{"compound": "rhombohedral Sr3V(BO3)3", "space_group": "R-3", "method": "DFT-HSE06", "computed least direct gap [eV]": 3.24}
{"compound": "β-tungsten silicide", "method": "DFT-r2SCAN", "computed gap between filled and empty levels [eV]": 0.130}
{"compound": "Sr2RhCu", "space_group": "R3m", "method": "r2SCAN+rVV10", "plasma frequency [eV]": 2.46, "rms Fermi velocity [×10⁵ m/s]": 3.13, "resistivity times mean free path [×10⁻¹⁶ Ω m²]": 36.4, "lowest plasma frequency [eV]": 2.26, "highest plasma frequency [eV]": 2.80, "resistivity times mean free path along best axis [×10⁻¹⁶ Ω m²]": 34.2}
{"compound": "rhombohedral Ti2IrGa3", "space_group": "R-3m", "method": "HSEsol", "computed band gap [eV]": 0.00}
{"compound": "tetragonal CrMn5Fe2", "space_group": "I4/mmm", "method": "DFT-r2SCAN", "states at the Fermi level [per eV per atom]": 0.36}
{"compound": "Lu2V2O7", "space_group": "P1", "method": "r2SCAN+U", "effective density of valence states at 300 K [per cm³]": 8.5e+19, "distance to the next valence band of its spin [eV]": 0.02, "distance to the valence top of the other spin [eV]": 2.58}
{"compound": "triclinic Ba2LaRuO6", "space_group": "P-1", "system": "(100) plane strained biaxially by +1%", "method": "TPSSh", "remark": "not the ground state", "largest spin moment on one atom [μB]": 2.069, "measured": "unstrained Ba2LaRuO6 (P-1): ordered moment 1.96 μB (powder, for Ru, neutron diffraction)"}
{"compound": "triclinic C6H4O2N2", "space_group": "P-1", "method": "r2SCAN+rVV10", "gap slope with pressure [meV/GPa]": -44.3, "computed gap slope with log volume [eV]": 0.51, "computed least direct gap slope with log volume [eV]": 0.38, "hydrostatic bulk modulus [GPa]": 11.4}
{"compound": "orthorhombic Cs2Ag2TiTe4", "space_group": "C222", "method": "DFT-HSE06", "computed band gap [eV]": 1.57}
{"compound": "stannite CZGeSe", "space_group": "I-42m", "system": "F incorporated on the Se sublattice, at the allowed chemical potentials that minimize its formation energy", "method": "r2SCAN with HSE06 band edges", "formation energy with Fermi level at valence band top (charge +1) [eV]": 1.15, "formation energy with Fermi level at valence band top (charge 0) [eV]": 1.84, "formation energy with Fermi level at valence band top (charge -1) [eV]": 2.10}
{"compound": "monoclinic NiMnV4O12", "space_group": "C2", "method": "r2SCAN+U", "nearest neighbours (V–O) [Å]": 1.64, "nearest neighbours (Ni–O) [Å]": 2.03, "nearest neighbours (Mn–O) [Å]": 2.07}
{"compound": "RbNaFeBr4", "space_group": "P21", "method": "r2SCAN+U+rVV10", "volume [Å³/atom]": 31.4}
{"compound": "Rb3Sm3ZrSe8", "space_group": "R-3m", "method": "r2SCAN+rVV10 shifted to the HSE06 gap", "refractive index at long wavelengths": 2.35, "electronic permittivity": 5.53, "refractive index at 589 nm": 2.59, "birefringence at long wavelengths": 0.192, "birefringence at 589 nm": 0.316, "onset of direct absorption at 1 per μm [eV]": 2.46}
{"compound": "orthorhombic PdCu5Zn6", "space_group": "Cmmm", "method": "DFT-r2SCAN", "plasma frequency [eV]": 8.18, "rms Fermi velocity [×10⁵ m/s]": 11.4, "resistivity times mean free path [×10⁻¹⁶ Ω m²]": 8.57, "lowest plasma frequency [eV]": 7.80, "highest plasma frequency [eV]": 8.61, "resistivity times mean free path along best axis [×10⁻¹⁶ Ω m²]": 7.71}
{"compound": "trigonal YbAl2Ge2", "space_group": "P-3m1", "method": "DFT-r2SCAN", "resistivity times mean free path along worst axis [×10⁻¹⁶ Ω m²]": 48.9}
{"compound": "tetragonal VPt9Ga2", "space_group": "P4/mmm", "method": "DFT-r2SCAN", "volume [Å³/atom]": 14.9}
{"compound": "rhombohedral HgCd4Te5", "space_group": "R3m", "system": "(11-20) surface, HgCd4Te5 termination above HgCd4Te5", "method": "r2SCAN+rVV10", "surface energy [J/m2]": 0.35}
{"compound": "rhombohedral Gd6MoO12", "space_group": "R-3", "system": "(11-20) surface, Gd termination above O, from the bulk band edges", "method": "DFT-HSE06", "surface ionization energy [eV]": 4.66}
{"compound": "rhombohedral TlAcI", "space_group": "R-3m", "system": "temp. 600 K", "method": "r2SCAN+rVV10", "median speed (heat carriers along the worst direction) [km/s]": 0.54, "median lifetime (heat carriers along the worst direction) [ps]": 23}
{"compound": "tetragonal Li2PtAu5", "space_group": "I4/mmm", "method": "DFT-r2SCAN", "computed band gap [eV]": 0.00}
{"compound": "CeHBr2", "space_group": "P63/mmc", "method": "r2SCAN+rVV10", "hole mass (in the ab plane) [m_e]": 34}
{"compound": "Ti2Pd2Sn", "space_group": "R-3m", "method": "DFT-r2SCAN", "states at Fermi level with spin-orbit coupling [per eV per atom]": 0.47}
{"compound": "orthorhombic lithium caesium sulphate (CsLiSO4)", "space_group": "Pnma", "method": "DFT-r2SCAN", "volume [Å³/atom]": 16.1, "measured": "volume 16.25 Å³/atom (diffraction)"}
{"compound": "rhombohedral Ba6PtAu2In", "space_group": "R3", "method": "DFT-r2SCAN", "electrons per atom (filled shells, In 5s)": 1.8, "band centre from the Fermi level (filled shells, In 5s) [eV]": -5.03, "electrons per atom (filled shells, In 5p)": 3.0, "band centre from the Fermi level (filled shells, In 5p) [eV]": -0.79}
{"compound": "NiIr2Ga3", "space_group": "P4/mmm", "method": "DFT-r2SCAN", "absorption of a small sphere in water (400 to 700 nm) [μm²/μm³]": 18, "absorption of a small sphere in water (700 to 1350 nm) [μm²/μm³]": 5.5}
{"compound": "PdPtGe2S4Se2", "space_group": "Cm", "method": "optB88-vdW", "remark": "doubtful", "electron effective mass [m_e]": 0.44}
{"compound": "tetragonal Ca2Pd4ZnGe3", "space_group": "P-4m2", "method": "DFT-r2SCAN", "electrons per atom (filled shells, Ge 4p)": 3.2, "band centre from the Fermi level (filled shells, Ge 4p) [eV]": -3.15}
{"compound": "tetragonal Zr2CrAg", "space_group": "P4/mmm", "system": "(001) plane strained biaxially by +1%", "method": "SevenNet-l3i5 (machine-learned potential)", "energy relative to the unstrained cell [meV/atom]": 1.115, "mean in-plane stress, positive in tension [GPa]": 0.965}
{"compound": "KMn5Br12", "space_group": "C2/m", "method": "r2SCAN+U+rVV10", "states at the Fermi level per eV per atom of its element (Mn 3d)": 0.21, "states at the Fermi level per eV per atom of its element (Br 4p)": 0.34}
{"compound": "rhombohedral Hg5Se2Te3", "space_group": "R3m", "method": "DFT-r2SCAN", "lowest optical phonon at the zone centre (negative if imaginary) [cm⁻¹]": 15.37}
{"compound": "La2Ni4ZnSi3", "space_group": "P-4m2", "method": "DFT-r2SCAN", "permittivity at 633 nm (ε1)": -2.2, "permittivity at 633 nm (ε2)": 18}
{"compound": "SbP3O9", "space_group": "Cc", "method": "DFT-r2SCAN", "static dielectric constant": 8.8}